DFT results

## ZnBaO (space group Cmcm)
PET-MAD, harmonic, at constant volume, on a structure that the potential relaxed and DFT didn't results
harmonic heat capacity at 298 K by a learned potential: 70.8 J/(mol K)

## Be2CuPd3 (space group P4/mmm)
r2SCAN results
energy above hull: 0.0 meV/atom
cohesive energy: 4.43 eV/atom
states at Fermi level: 0.23 per eV per atom
unenhanced Sommerfeld coefficient: 3.24 mJ/(mol K²)
density: 9.39 g/cm³

## TiFe2Al5 (space group I4/mmm)
r2SCAN results
energy above hull: 22 meV/atom
cohesive energy: 4.32 eV/atom
states at Fermi level: 0.47 per eV per atom
unenhanced Sommerfeld coefficient: 8.88 mJ/(mol K²)
density: 4.33 g/cm³

## Sc3N (space group R-3m)
a learned potential, harmonic, at constant volume, without any electrons' part, on a structure that the potential relaxed and DFT didn't results
harmonic heat capacity at 298 K by a learned potential: 84.4 J/(mol K)

## RuNbTa2 (space group Fm-3m)
PBEsol results
lowest optical phonon at the zone centre (negative if imaginary): 159.0 cm⁻¹
mean linear thermal expansion coefficient at 300 K: 5.991 10⁻⁶/K
mean Grüneisen parameter at 300 K: 1.760
heat capacity at constant pressure at 300 K: 96.80 J/(mol K)
entropy at 298.15 K: 131.08 J/(mol K)

## LaThH4 (space group I41/amd)
r2SCAN, harmonic, at constant volume results
harmonic heat capacity at 298 K by r2SCAN: 71.4 J/(mol K)

## Pt3V2S6Se4 (space group P3m1)
PBEsol+DMFT results
electronic heat capacity coefficient γ: 65.30 mJ/(mol K²)

## Mn2Cr3Li13Si10HF10 (space group P4mm)
r2SCAN, harmonic results
ratio of the lowest phonon gap's upper edge to its lower (1 if there is no gap) by r2SCAN: 1.01
zero-point energy by r2SCAN: 60.8 meV per atom
vibrational entropy at 298 K by r2SCAN: 722 J/(mol K)
harmonic heat capacity per volume at 298 K by r2SCAN: 3.36 MJ/(m³·K)

## WRu2Pt4 (space group C2/m)
r2SCAN results
energy above hull: 64 meV/atom
cohesive energy: 6.32 eV/atom
states at Fermi level: 0.96 per eV per atom
unenhanced Sommerfeld coefficient: 15.89 mJ/(mol K²)
density: 18.71 g/cm³
formation energy with spin-orbit coupling: -0.122 eV/atom

## α-CdSO4 (space group Pmn21)
PBEsol results
lowest optical phonon at the zone centre (negative if imaginary): 61.81 cm⁻¹
mean linear thermal expansion coefficient at 300 K: 9.009 10⁻⁶/K
mean Grüneisen parameter at 300 K: 0.643
heat capacity at constant pressure at 300 K: 102.30 J/(mol K)
entropy at 298.15 K: 127.02 J/(mol K)
expt.: heat capacity = 99.6 J/(mol K) (298.15 K, calorimetry), standard entropy = 123 J/(mol K) (orthorhombic, 298 K)

## Ga3LaBaO7 (space group Cmm2)
r2SCAN results
vibrational entropy (50 K): 25 J/(mol K)
vibrational entropy (100 K): 83 J/(mol K)
vibrational entropy (200 K): 190 J/(mol K)
vibrational entropy (298 K): 275 J/(mol K)
vibrational entropy (600 K): 457 J/(mol K)
vibrational entropy (1000 K): 604 J/(mol K)

## CdMg4SSe4 (space group Imm2)
PBEsol results
lowest optical phonon at the zone centre (negative if imaginary): 42.90 cm⁻¹
mean electronic relative permittivity: 5.006
mean linear thermal expansion coefficient at 300 K: 3.699 10⁻⁶/K
mean Grüneisen parameter at 300 K: 0.379
heat capacity at constant pressure at 300 K: 230.3 J/(mol K)
entropy at 298.15 K: 340.9 J/(mol K)

## La2MgPd3Ga4 (space group P-4m2)
r2SCAN results
energy above hull: 61 meV/atom
cohesive energy: 4.09 eV/atom
states at Fermi level: 0.61 per eV per atom
unenhanced Sommerfeld coefficient: 14.5 mJ/(mol K²)
density: 7.37 g/cm³

## Rh2Ca3Ge7 (space group Cmmm)
r2SCAN results
energy above hull: 103 meV/atom
cohesive energy: 4.23 eV/atom
states at Fermi level: 0.40 per eV per atom
unenhanced Sommerfeld coefficient: 11.4 mJ/(mol K²)
density: 5.80 g/cm³

## Y6NiGe2 (space group P-62m), -2% biaxial strain in the (10-10) plane
PBEsol+DMFT results
electronic heat capacity coefficient γ: 27.783 mJ/(mol K²)

## ScTi2In4 (space group I4/mmm)
r2SCAN results
energy above hull: 31 meV/atom
cohesive energy: 3.60 eV/atom
states at Fermi level: 0.56 per eV per atom
unenhanced Sommerfeld coefficient: 9.31 mJ/(mol K²)
density: 6.72 g/cm³

## CrLa3C3 (space group Cmcm)
r2SCAN results
energy above hull: 48 meV/atom
cohesive energy: 5.65 eV/atom
states at Fermi level: 0.33 per eV per atom
unenhanced Sommerfeld coefficient: 5.53 mJ/(mol K²)
density: 6.33 g/cm³

## Ba2SiSe2S2 (space group P2_1/m), temperature: 300
PET-OMAD, anharmonic (SCPH), at 300 K, on a structure that the potential relaxed and DFT didn't results
volume at 300 K by SCPH in a learned potential: 28.37 Å³ per atom
vibrational entropy at 300 K by SCPH in a learned potential: 261.8 J/(mol K)

## NbSe3 (space group Cmcm)
r2SCAN+rVV10 results
energy above hull: 33 meV/atom
cohesive energy: 4.49 eV/atom
states at Fermi level: 0.28 per eV per atom
unenhanced Sommerfeld coefficient: 2.64 mJ/(mol K²)
density: 6.34 g/cm³
expt.: NbSe3 (monoclinic, Pm): density = 6.406 g/cm³

## Co2MgB2 (space group Fddd)
r2SCAN results
energy above hull: 83 meV/atom
cohesive energy: 4.87 eV/atom
states at Fermi level: 0.09 per eV per atom
unenhanced Sommerfeld coefficient: 1.00 mJ/(mol K²)
density: 5.05 g/cm³

## Ruddlesden-Popper Sr2TiO4 (space group I4/mmm)
r2SCAN, harmonic, at constant volume results
harmonic heat capacity at 298 K by r2SCAN: 143.5 J/(mol K)
expt.: heat capacity = 34.34 cal/(mol K) (298 K)

## Am5YN6 (space group C2/m)
r2SCAN results
energy above hull: 12 meV/atom
cohesive energy: 5.09 eV/atom
states at Fermi level: 0.82 per eV per atom
unenhanced Sommerfeld coefficient: 23.3 mJ/(mol K²)
density: 12.43 g/cm³
formation energy with spin-orbit coupling: -1.491 eV/atom

## RuVHf4N4 (space group Cm)
PBEsol+DMFT results
electronic heat capacity coefficient γ: 15.21 mJ/(mol K²)

## Mo3Dy2Si4 (space group P2_1/c)
r2SCAN results
energy above hull: 5 meV/atom
states at Fermi level: 0.33 per eV per atom
unenhanced Sommerfeld coefficient: 7.02 mJ/(mol K²)
density: 8.02 g/cm³

## CoNi (space group P-6m2), (11-20) surface, 4.9 Å film
PBEsol+DMFT results
electronic heat capacity coefficient γ: 47.02 mJ/(mol K²)

## W3Ti3Ge2Si (space group P-62m)
PBEsol+DMFT results
electronic heat capacity coefficient γ: 19.071 mJ/(mol K²)

## SnCdAg2Se2S2 (space group C2)
r2SCAN+rVV10 results
isochoric heat capacity (50 K): 85.6 J/(mol K)
isochoric heat capacity (100 K): 136.8 J/(mol K)
isochoric heat capacity (200 K): 176.8 J/(mol K)
isochoric heat capacity (298 K): 188.8 J/(mol K)
isochoric heat capacity (600 K): 196.8 J/(mol K)
isochoric heat capacity (1000 K): 198.4 J/(mol K)

## Pt2Mn (space group I4_1/amd)
r2SCAN results
energy above hull: 1 meV/atom
cohesive energy: 5.46 eV/atom
states at Fermi level: 0.35 per eV per atom
unenhanced Sommerfeld coefficient: 2.49 mJ/(mol K²)
density: 16.51 g/cm³
formation energy with spin-orbit coupling: -0.575 eV/atom

## a-Co0.41B0.24Zr0.2Fe0.15
r2SCAN results
remark: a learned potential made the glass
vibrational entropy at 300 K: 3.10 k_B per atom
zero-point energy: 49.0 meV/atom

## IrDySi (space group Pnma)
r2SCAN results
remark: 4f levels left out
energy above hull: 0.0 meV/atom
states at Fermi level: 0.34 per eV per atom
unenhanced Sommerfeld coefficient: 2.43 mJ/(mol K²)
density: 11.92 g/cm³
formation energy with spin-orbit coupling: -1.160 eV/atom

## Al2Au8Cu (space group P-1)
r2SCAN results
energy above hull: 31 meV/atom
cohesive energy: 3.67 eV/atom
states at Fermi level: 0.26 per eV per atom
unenhanced Sommerfeld coefficient: 6.8 mJ/(mol K²)
density: 15.06 g/cm³
formation energy with spin-orbit coupling: -0.182 eV/atom

## GaIrY (space group Pnma)
r2SCAN results
energy above hull: 10 meV/atom
cohesive energy: 5.63 eV/atom
states at Fermi level: 0.67 per eV per atom
unenhanced Sommerfeld coefficient: 4.74 mJ/(mol K²)
density: 10.24 g/cm³
formation energy with spin-orbit coupling: -0.924 eV/atom